First-principles data

At the r²SCAN level, LaB$_{6}$ deposited on SiGe(110) shows an interface energy of 1.50 J/m². At the r²SCAN level, YCuSi$_{2}$ (Cmcm) shows a density of 5.15 g/cm³, an energy above competing phases of 39 meV/atom, a cohesive energy of 4.97 eV/atom and a states at Fermi level of 0.20 per eV per atom. According to r²SCAN, BaNi2P4 (I4/mmm) has a unscreened plasma energy of free electrons of 3.65 eV, a least unscreened plasma energy over polarisations of 3.44 eV, a lowest plasmon of 14.55 eV, a sunlight absorbed by an opaque piece of 55 %, a daylight through a 10 nm film of 36 % and a width of hyperbolic range of 0.00 eV. At the GGA-PBEsol level, TiCoIrAl (Pmmm) (remark: without LO-TO splitting) shows a top optical phonon of 378 cm-1. At the r²SCAN level, KBaPb$_{4}$ (F$\bar{4}$3m) shows a reflectance (450 nm) of 49 %, a reflectance (550 nm) of 67 %, a reflectance (633 nm) of 78 % and a reflectance (650 nm) of 80 %. At the vdW-DF-cx level, Si2Te (Cmcm) shows a depth of a free layer's highest filled level below the vacuum's of 4.095 eV, a net moment of a free layer of 0 μB per nm², a calculated excess of a free layer's band gap over the crystal's of 0.00 eV and a step in the vacuum level across a free layer of 0.00 eV. At the r²SCAN level, NaTiIO$_{6}$ (P$\bar{3}$1c) shows an energy of formation of -1.62 eV/atom. According to GGA-PBE, TlAgTe2 (I-4m2) has a volume of 30.3 Å³/atom. Experimentally, it has a volume of 29.23 Å³/atom (diffraction). According to HSE12, Ni2Ga2Al (P-3m1) (+1% biaxial strain in the (0001) plane) has a lowest optical phonon at the zone centre (negative if imaginary) of 151.3 cm⁻¹. At the DFT-LDA level, Ti$_{2}$MnIn (P4/mmm) (at 2 gigapascals) shows a volume of 14.9 Å³/atom. At the r2SCAN+rVV10 level, HgZnSeS (R3m) shows a field gradient Vzz (S) of -0.53 ×10²¹ V/m², a field gradient's asymmetry (S) of 0.00, a quadrupole coupling size (S) of 0.882 MHz and a highest NQR line (S) of 0.441 MHz. At the r²SCAN level, SrFe$_{3}$Ge$_{2}$ (P6$_{3}$/mmc) shows a states at the Fermi level of 0.55 per eV per atom. At the GGA-PBEsol level, MnP-type tungsten monophosphide shows a volume of 14.3 Å³/atom. Measurements on it find a volume of 14.39 Å³/atom (diffraction). At the r²SCAN level, SrAu2Zn2In (P-3m1) shows an interband ε2 (3 eV) of 8.5 and an interband ε2 (5 eV) of 3.7. At the r²SCAN level, Ca$_{2}$Ag$_{5}$Zn$_{12}$ (R$\bar{3}$m) shows a width of hyperbolic range of 0.00 eV and a mean interband ε2 from 800 to 2500 nm of 69. According to r2SCAN with HSE06 band edges, N on Al's site in ScAlN2 (Pmc21) has a unpaired electrons (charge +2) of 0.00, a unpaired electrons (charge 0) of 0.00, a unpaired electrons (charge -2) of 0.00, a unpaired electrons (charge -3) of 1 and a unpaired electrons (charge -4) of 0.00. According to r2SCAN+U, CaNi(SO$_{4}$)$_{2}$ (C2/m) has an energy of formation of -1.99 eV/atom. According to HSE, a beryllium-for-gallium substitution neighboring a missing gallium atom in CuAu-type InGaAs$_{2}$ (chemically ordered alloy) (remark: Be_Ga–v_Ga(0) can rearrange into a lower defect; the host may rearrange around Be_Ga–v_Ga(0); Be_Ga–v_Ga can rearrange into a lower defect) has a net spin moment (charge 0) of 0 μB. According to r2SCAN+rVV10, Zr$_{2}$WSe$_{7}$ (C2) has a density of 5.99 g/cm³, an energy above competing phases of 113 meV/atom, a cohesive energy of 4.97 eV/atom and a states at Fermi level of 0.06 per eV per atom. According to r²SCAN, SrLaRu$_{2}$Ge$_{2}$ (P4mm) has a superconducting gap of 0.034 meV, a London penetration depth of 92 nm, a coherence length of 1200 nm, a Sommerfeld coefficient with phonon enhancement of 14 mJ/(K² mol of formula units), a states of both spins at Fermi level of 0.73 per eV per atom and a plasma energy of 2.5 eV. According to r2SCAN+rVV10, C$_{5}$H$_{5}$N$_{3}$O$_{4}$ (P2$_{1}$/c) has a volume of 9.0 Å³/atom. In the lab, C5H5N3O4 (P21/c) shows a volume of 9.96 Å³/atom (295 K, diffraction). According to r²SCAN, Y2HfCu4Ge4 (Immm) has a states at Fermi level with spin-orbit coupling of 0.25 per eV per atom. According to r2SCAN+U, Ba2Ni(OH)6 (P21/c) has a volume of 10.6 Å³/atom. When it is measured, the volume is 10.58 Å³/atom (298 K, diffraction). According to HSE, Cu2PS5 (P1) has a sizes of the largest moments within atomic spheres (Cu) of 0.44 μB. According to r2SCAN+rVV10, Co2PtSe6 (C2/m) has a colour CIELAB (L*) of 73, a colour CIELAB (a*) of -2, a colour CIELAB (b*) of 1 and a colour CIELAB (C*) of 2. According to r2SCAN+rVV10, SrMnGe (P4/nmm) has a mean phonon frequency (Sr) of 114 cm-1, a mean phonon frequency (Mn) of 161 cm-1 and a mean phonon frequency (Ge) of 145 cm-1. At the r²SCAN level, Ti$_{2}$Mn$_{2}$CoIrSi$_{2}$ (P$\bar{4}$m2) shows a quadrupole coupling size (Co) of 4.58 MHz, a highest NQR line (Co) of 0.982 MHz and a field gradient's asymmetry (Si) of 0.63. At the r2SCAN+rVV10 level, Sc$_{2}$Pd$_{5}$Bi$_{3}$ (Pm) shows a volume of 20.8 Å³/atom. According to r²SCAN, MnRuRhGe (F$\bar{4}$3m) has a lowest optical phonon at the zone centre (negative if imaginary) of 190.7 cm⁻¹. At the HSE06+SOC level, holes in UO2(OH)2 (Cmce) shows a Seebeck coefficient at 900 K (doping 1e+18 per cm³) of 749 μV/K, a Seebeck coefficient at 900 K (doping 1e+19 per cm³) of 551 μV/K, a Seebeck coefficient at 900 K (doping 1e+20 per cm³) of 356 μV/K and a Seebeck coefficient at 900 K (doping 1e+21 per cm³) of 181 μV/K. According to r2SCAN+U+rVV10, the (1$\bar{1}$0) face of Fe$_{9}$O$_{10}$ (P$\bar{1}$) has a surface energy of 1.18 J/m2. According to r²SCAN, Y2H2S (P-3m1) has an electrons per atom (filled shells, Y 4d) of 2.1, a band centre from the Fermi level (filled shells, Y 4d) of -3.82 eV, an electrons per atom (filled shells, H 1s) of 1.2, a band centre from the Fermi level (filled shells, H 1s) of -5.76 eV, an electrons per atom (filled shells, S 3p) of 4.7 and a band centre from the Fermi level (filled shells, S 3p) of -5.29 eV.